DFT results

MgCu3Zn2 in P63/mmc; r2SCAN; bulk modulus: 101 GPa
BaMnGa2Ge in P4/mmm; r2SCAN (remark: metallic, and in good metals electrons carry most of the heat); bulk over shear modulus: 1.38; longitudinal sound speed: 4.15 km/s; transverse sound speed: 2.52 km/s; mean sound speed: 2.79 km/s; Debye temperature: 296 K; minimum lattice thermal conductivity: 0.65 W/(m K)
ordered Hg0.5Zn0.5Te in I-42d, temperature: 600, bands: hse06, carriers: holes, doping: 19; r2SCAN's bands fitted to HSE06's (with spin-orbit coupling); band gap of the bands used, in HSE06 with spin-orbit coupling: 0.72 eV
In4Al3PAs6 in R3m; HSE06; calculated smallest direct gap: 1.187 eV
BaNpO4(OH)·H2O in P-1, holes; HSE06 + spin-orbit coupling; highest power factor over relaxation time (300 K): 4.8 ×10¹⁰ W/(m K² s); highest power factor over relaxation time (600 K): 5.1 ×10¹⁰ W/(m K² s); highest power factor over relaxation time (900 K): 4.9 ×10¹⁰ W/(m K² s)
Tl2CdSnO6 in R3; r2SCAN; mean electron mass: 0.13 electron masses
Mg3BeSeTe3 in Pmm2; PET-OMAD-S (machine-learned potential); lowest optical phonon at the zone centre (negative if imaginary): 49.56 cm⁻¹
amorphous Pb38Nb32Bi30 oxide; r2SCAN+rVV10 (remark: a learned potential made the glass; this method failed its lab check; its conductivities tend to be low); Allen-Feldman thermal conductivity at 300 K: 0.436 W/(m K); thermal diffusivity at 300 K: 0.230 mm²/s
PdCu2Au in I4/mmm; r2SCAN (remark: metallic, and in good metals electrons carry most of the heat); bulk over shear modulus: 3.28; longitudinal sound speed: 4.27 km/s; transverse sound speed: 1.99 km/s; mean sound speed: 2.24 km/s; Debye temperature: 278 K; minimum lattice thermal conductivity: 0.80 W/(m K)
10H-silicon carbide in P3m1, aluminum substituting for silicon (Al_{Si}), growth environment in which the defect forms most readily, lattice site 1b (1/3, 2/3, 0.1); r2SCAN with HSE06 band edges (remark: further charges may be stable); formation energy with Fermi level at valence band top (charge -1): 2.14 eV
Sm3SbO3 in C2/m, at a temperature of 300 K; r2SCAN; lattice thermal conductivity: 2.7 W/(m K); isotopically pure lattice thermal conductivity: 2.7 W/(m K); lattice thermal conductivity in 100 nm grains: 2.0 W/(m K); lattice thermal diffusivity: 1.5 mm²/s; isochoric heat capacity: 1.82 MJ/(m³ K); heat capacity weighted anharmonic linewidth percent of frequency: 3.0
a-Hf17.3Si8.3Zr7.7O66.7; r2SCAN+rVV10 (remark: a learned potential made the glass); density: 6.748 g/cm³; Young's modulus: 117.753 GPa; mean coordination of the cations: 5.820; mean bond length: 2.034 Å; formation energy: -3.498 eV/atom
VCrRuSi in F-43m; r2SCAN; reflectance (450 nm): 60 %; reflectance (550 nm): 58 %; reflectance (633 nm): 51 %; reflectance (650 nm): 51 %
TlLu(CO3)2 in C2/c; r2SCAN shifted to the HSE06 gap + spin-orbit coupling; refractive index at long wavelengths: 1.79; electronic permittivity: 3.21; refractive index at 589 nm: 1.82; birefringence at long wavelengths: 0.142; birefringence at 589 nm: 0.150; Abbe number: 39
Ni2AuAgPb4 in P2/m; PBEsol; calculated band gap: 0.00 eV
TaVPd in P4/nmm; r2SCAN; states at the Fermi level per eV per atom of its element (Ta 5d): 0.79; states at the Fermi level per eV per atom of its element (V 3d): 1.13; states at the Fermi level per eV per atom of its element (Pd 4d): 0.22
CaIn6Sn5 in Immm; r2SCAN; energy of formation: -0.04 eV per atom
double perovskite Sr2HoRuO6; r2SCAN; energy of formation: -2.76 eV per atom
Bi2MgO4 in C2/m; a photodiode's simulation (drift-diffusion, with HSE06's gap and AMSET on r2SCAN's bands) (remark: for evenly absorbed light, since the calculation absorbs none); photodiode bandwidth: 0.71 GHz; saturation current density: 338.9 A/cm²
Ba4LaTiNb3O15 in P3m1; r2SCAN; r2SCAN gap without the coupling: 3.06 eV
Na3LiTl4Br8 in R-3m; r2SCAN + spin-orbit coupling; valence spin splitting: 0.00 meV; valence spin splitting coefficient α: 0.00 eV Å; conduction spin splitting: 0.00 meV; conduction spin splitting coefficient α: 0.00 eV Å
P63mc ZnO(10-10) on Imma Zn2SnO4(101) [spinel (111)]; r2SCAN+rVV10; work of separation: 1.86 J/m²; shortest distance across: 1.86 Å; interface dipole: 0.599 eV
CdMgSSe in P3m1; MS-B86bl; calculated band gap: 2.10 eV
CrSb2 (chromium diantimonide) in Pnn2, uniaxial strain ∥ [100]: +2%; r2SCAN+rVV10; density of states within about 0.4 eV of the Fermi level: 0.289 states/eV per atom; largest spin moment on one atom: 3.010 μB [measured: unstrained CrSb2 (orthorhombic marcasite, Pnnm): ordered moment 1.9 μB (for Cr, neutron diffraction)]
CdSeTe (Te fraction 0.1875)/MgSTe (Te fraction 0.6875) interface grown on CdSe0.8125Te0.1875(001); HSE06 + spin-orbit coupling; electron barrier from the first layer into the second: 1.392 eV; hole barrier from the first layer into the second: 0.125 eV; calculated first layer's gap: 1.222 eV; calculated second layer's gap: 2.739 eV
MgAu2In2 in Pmmn; r2SCAN; nearest neighbours (Au–In): 2.80 Å; nearest neighbours (Mg–Au): 2.81 Å
HfNi4Ag in F-43m; LDA (remark: doubtful: it includes the strain energy of another functional's geometry); energy of formation: -0.39 eV per atom
MgZnGeSiAs4 in I-4; PBEsol+D3(BJ); calculated smallest direct gap: 0.907 eV
K2AcReN4 in I-4; r2SCAN; electron density of states mass: 0.88 m_e; effective density of conduction states at 300 K: 2.1e+19 per cm³; distance to the next conduction band: 1.10 eV; hole mass: 2.9 m_e; hole density of states mass: 8.3 m_e; effective density of valence states at 300 K: 6e+20 per cm³
CrB-type molybdenum monoboride, (010)-plane biaxial strain: +0.5%; HSE06; lowest optical phonon at the zone centre (negative if imaginary): 203.1 cm⁻¹
CaMg2Cu2 in Cmc21; HLE17 (remark: doubtful); density of states within about 0.2 eV of the Fermi level: 0.489 states/eV per atom
Ag2BiO3 in Pnn2; r2SCAN; electronic permittivity: 8.43; ionic permittivity: 12.7; refractive index: 2.90; birefringence: 0.151; reflectance below the gap: 0.238; electronic polarisability: 15.5 Å³ per formula unit